Simulation summary

r2SCAN gives AgMnCrS4 in Imma an orbital-resolved DOS at EF for Ag 4d (eV⁻¹ per Ag atom) of 0.097, an orbital-resolved DOS at EF for Mn 3d (eV⁻¹ per Mn atom) of 0.11, an orbital-resolved DOS at EF for Cr 3d (eV⁻¹ per Cr atom) of 0.038 and an orbital-resolved DOS at EF for S 3p (eV⁻¹ per S atom) of 0.15. HSE06 predicts that CaAgCuF6 in P-31c has a theoretical smallest valence-to-conduction band separation at the same k-point of 1.37 eV. r2SCAN gives ZrBeCd in Cmcm an optical absorption per unit volume of a small spherical particle in water between 400 and 700 nm of 12 μm²/μm³ and an optical absorption per unit volume of a small spherical particle in water between 700 and 1350 nm of 3.5 μm²/μm³. r2SCAN predicts that a dilute Hf atom occupying a Ti lattice site in Ti8CN7 in Fm-3m (remark: with a chemical potential of -2.24 eV for the replaced atom) has a solution energy relative to the elemental solute of -1.99 eV. Experimentally, WO3 (P21/c) has a volume of 13.24 Å³/atom (diffraction). r2SCAN predicts that WO3 in P-421m has a volume per atom of 13.9 Å^3/atom. r2SCAN predicts that CuCoIrS4 in Imma has a K0 of 124 GPa. HSE06 + SOC gives p-type carriers in Na2GeS3 in P2_1/c a thermoelectric power (TEP) at 900 K with doping of 1e+18 per cubic centimetre of 690 μV/K, a thermoelectric power (TEP) at 900 K with doping of 1e+19 per cubic centimetre of 492 μV/K, a thermoelectric power (TEP) at 900 K with doping of 1e+20 per cubic centimetre of 298 μV/K and a thermoelectric power (TEP) at 900 K with doping of 1e+21 per cubic centimetre of 130 μV/K. r2SCAN predicts that Co21Ge2B6 in Fm-3m (remark: without LO-TO splitting) has a top zone-centre optical mode of 581 cm-1. r2SCAN+SOC predicts that a (001)-oriented La2IrRhB2N2 surface in P-4m2 (15.0 Å thick) (remark: doubtful: it includes the strain energy of another functional's geometry) has a surface formation energy of 1.03 J/m². HSE06 predicts that TmMn2Sn2 in I4/mmm (remark: doubtful: it relaxed to a cell whose proportions differ from the given one's by over 8%) has a volume per atom of 24.9 Å^3/atom. r2SCAN+rVV10 predicts that C16H10AgClN2O4 in Pc has a hydrostatic pressure coefficient of the energy gap of -84.0 meV/GPa, a theoretical change in band gap per unit volumetric strain of 1.32 eV, a theoretical hydrostatic deformation potential of the lowest direct gap (dE/d ln V) of 0.96 eV and a hydrostatic bulk modulus of 15.7 GPa. r2SCAN gives kappa-phase Hf9Mo4Ni an EFG tensor eigenvalue Vzz for Ni of 7.09 ×10²¹ V/m², a nickel electric field gradient (EFG) asymmetry parameter of 0.00, an absolute value of the nuclear quadrupole coupling constant of nickel of 27.8 MHz and a highest Ni NQR frequency of 13.9 MHz.